First-principles data

compound & space group & system & functional & remark & result & lab value \\
\hline
Sr2HfIrO6 (strontium hafnium iridium oxide) & Fm-3m, cubic & - & DFT (r2SCAN) & - & compression modulus 190 GPa & - \\
potassium(110) coating on lanthanum aluminate (11−20) (rhombohedral perovskite type) & - & - & r2SCAN+rVV10 & - & equilibrium interface separation d$_{eq}$ 2.57 Å & - \\
orthorhombic Sc$_{3}$Hf$_{2}$Al$_{3}$ & No. 71 & - & DFT (r2SCAN) & - & single-crystal elastic constant C11 123 GPa; single-crystal elastic constant C12 73.1 GPa; single-crystal elastic constant C13 71.9 GPa; single-crystal elastic constant C22 187 GPa; single-crystal elastic constant C23 1.4 GPa; single-crystal elastic constant C33 199 GPa & - \\
monoclinic Sn$_{4}$AsTe$_{2}$Se & No. 10 & - & r2SCAN+rVV10 & - & single-crystal elastic constant C44 42.4 GPa; single-crystal elastic constant C55 39.5 GPa; single-crystal elastic constant C66 28.3 GPa; single-crystal elastic constant C15 -15.6 GPa; single-crystal elastic constant C25 17.5 GPa; single-crystal elastic constant C35 -0.5 GPa & - \\
hexagonal HfBe$_{2}$ & No. 191 & - & DFT (r2SCAN) & - & ⟨V$_{Bader}$⟩(Hf) 15.2 Å³; ⟨V$_{Bader}$⟩(Be) 7.5 Å³ & - \\
cubic PtGeTe & No. 198 & T = 300 K & DFT (r2SCAN) & - & κ$_{lat}$ 15 W/(m K); isotope-pure lattice thermal conductivity (LTC) 15 W/(m K); lattice thermal conductivity at a grain size of 100 nm 6.8 W/(m K); lattice heat diffusivity 7.7 mm²/s; volumetric specific heat at constant volume 1.90 MJ/(m³ K); heat-capacity-weighted anharmonic linewidth-to-frequency ratio in percent 0.31 & - \\
monoclinic GaAl$_{2}$P$_{3}$ & No. 9 & uniaxial strain ∥ [100]: +2%, transverse dimensions constant & DD-PBE0 & - & theoretical energy gap 2.15 eV & - \\
hexagonal cuprous thiocyanate & No. 186 & small hole polaron & DFT (r2SCAN) & no self-trapped carrier was found & E$_{trap}$ 0.00 eV & - \\
tetragonal MgRu$_{2}$Sb$_{2}$ & No. 139 & - & hybrid DFT (HSE06) & - & theoretical energy gap 0.00 eV & - \\
C14H8N2 & P21/c & - & r2SCAN+rVV10 & - & volume per atom 9.3 Å3/atom & volume 10.44 Å³/atom (296 K, diffraction) \\
monoclinic Ba$_{5}$BiI$_{5}$ & No. 12 & - & r2SCAN+rVV10 & - & I 5p electron count per atom (filled states) 5.7; centroid of the occupied I 5p PDOS (E$_{F}$ = 0) -5.29 eV & - \\
hexagonal Ru$_{7}$B$_{3}$ & No. 186 & - & DFT (r2SCAN) & - & superconducting gap parameter Δ 1.9 meV; relative spread of the superconducting gap 13 %; London length λ$_{L}$ 100 nm; SC coherence length (ξ) 10 nm; electronic specific heat coefficient γ including electron-phonon enhancement 44 mJ/(K² mol of formula units); density of states at the Fermi level for both spins 0.95 per eV per atom & - \\
trigonal BaMgZn$_{2}$Al$_{2}$ & No. 164 & - & DFT (r2SCAN) & - & single-crystal elastic constant C11 106 GPa; single-crystal elastic constant C12 35.1 GPa; single-crystal elastic constant C13 23.1 GPa; single-crystal elastic constant C33 84.2 GPa; single-crystal elastic constant C44 20.7 GPa; single-crystal elastic constant C14 -4.9 GPa & - \\
monoclinic Bi$_{3}$AlMo$_{2}$O$_{12}$ & No. 15 & - & r2SCAN shifted to the HSE06 gap & - & photon energy at which the direct absorption coefficient reaches 1 μm⁻¹ 3.83 eV; theoretical offset of the absorption onset above the band gap 0.04 eV; photon energy at which the direct absorption coefficient reaches 10 μm⁻¹ 3.88 eV; α$_{direct}$ at λ = 589 nm 0.00 per μm; η$_{max}$ of an ideal 0.5 μm thick solar cell (direct transitions only) 0.2 % & - \\
triclinic Ag$_{11}$Mg$_{11}$Fe$_{3}$AlO$_{3}$F$_{39}$ & No. 1 & - & hybrid DFT (HSE06) & - & theoretical direct gap E$_{g}$^dir 2.39 eV & - \\
orthorhombic K$_{2}$Ag$_{2}$GeSe$_{4}$ & No. 70 & - & r2SCAN+rVV10 shifted to the HSE06 gap & - & theoretical offset of the absorption onset above the band gap 0.27 eV; photon energy at which the direct absorption coefficient reaches 10 μm⁻¹ 2.80 eV; α$_{direct}$ at λ = 589 nm 0.00 per μm; η$_{max}$ of an ideal 0.5 μm thick solar cell (direct transitions only) 13.7 % & - \\
PdCuAu4 & C2/m & - & DFT (r2SCAN) & - & intensity reflection coefficient at 450 nm 52 %; intensity reflection coefficient at 550 nm 61 %; intensity reflection coefficient at 633 nm 67 %; intensity reflection coefficient at 650 nm 68 % & - \\
tetragonal Ti$_{2}$HfVGe$_{2}$ & No. 115 & - & hybrid DFT (HSE06) & - & lowest zone-centre optic mode frequency (negative when imaginary) 105.5 cm⁻¹ & - \\
cubic Zr$_{3}$Ga & No. 223 & - & DFT (r2SCAN) & - & near-Fermi-level density of states (DOS, window half-width ≈ 0.2 eV) 1.065 states/eV per atom & - \\
orthorhombic CsZr$_{4}$Te$_{2}$ & No. 63 & - & rev-vdW-DF2 & - & crystallographic density D$_{x}$ 5.09 g cm⁻³; ΔE vs. competing phases 102 meV per atom; DOS at E$_{F}$ 1.28 per eV per atom & - \\
orthorhombic Ca$_{5}$LaPd$_{6}$ & No. 65 & - & DFT (r2SCAN) & - & zz component of the La electric-field-gradient tensor in its principal axis system 1.92 ×10²¹ V/m²; EFG asymmetry parameter η at the La site 0.65; abs(C$_{Q}$) for La 9.59 MHz; frequency of the uppermost La NQR line 1.96 MHz & - \\
Zr6CrIn2 & P-62m & - & DFT (r2SCAN) & - & N(E$_{F}$) 0.84 per eV per atom & - \\
monoclinic PbCu$_{2}$O$_{2}$ & No. 15 & - & hybrid DFT (HSE06) & - & theoretical energy gap 1.59 eV & band gap 1.7 eV (powder, optical measurement) \\
C15H14N4O & P21 & - & r2SCAN+rVV10 shifted to the HSE06 gap & - & n (E ∥ b, λ = 589 nm) 1.69; index of refraction at 16° to the a-axis for a wavelength of 589 nm 1.84; refractive index at 36° from [001] at a wavelength of 589 nm 2.19 & - \\
tetragonal Nb$_{5}$Ni$_{4}$As$_{4}$ & No. 87 & - & DFT (r2SCAN) & - & average Nb Bader charge 0.94 e; average Ni Bader charge -0.12 e; average As Bader charge -1.06 e & - \\
orthorhombic Bi$_{2}$ZrS$_{5}$ & No. 63 & - & r2SCAN+rVV10 & - & effective mass of electrons 0.78 m₀ & - \\
silicon aluminum oxide glass (Si$_{0.78}$Al$_{0.22}$O$_{1.89}$) & - & - & a learned potential & - & dens. 2.263 g cm⁻³; total atom concentration 67.823 atoms/nm³; cation coordination number (average) 4.013 & - \\
orthorhombic Ta$_{6}$Nb$_{5}$Sb & No. 71 & - & DFT (r2SCAN) & - & formation energy -0.03 eV per atom & - \\
M-dysprosium orthoniobate & - & T = 300 K & DFT (r2SCAN) & - & median MFP of heat-carrying phonons 21 nm; median group velocity of heat-carrying phonons 2.9 km/s; median lifetime of heat-carrying phonons 5.7 ps & - \\
tetragonal Zn$_{2}$InGa$_{2}$ & No. 139 & - & DFT (r2SCAN) & - & unscreened plasma energy of the conduction electrons 8.59 eV; lowest bare plasma energy over all polarisations 6.13 eV; energy of the lowest-lying plasmon 12.49 eV; −ε$_{1}$/ε$_{2}$ at 633 nm 1.3; solar absorptivity of the opaque material 17 %; luminous transmittance T$_{lum}$ for a 10 nm thin film 9 % & - \\
monoclinic TlBiSnS$_{3}$ & No. 11 & - & r2SCAN+rVV10 & - & formation energy -0.49 eV per atom & - \\
triclinic Gd$_{2}$Nb$_{2}$PO$_{7}$ & No. 1 & well-separated dopants & hybrid DFT (HSE06) & - & theoretical largest gap near E$_{F}$ 2.270 eV; theoretical energy gap between occupied and unoccupied states 2.270 eV; net spin magnetization integrated over the cell 28 μ_B; highest spin moment of any atom 6.851 μ_B & - \\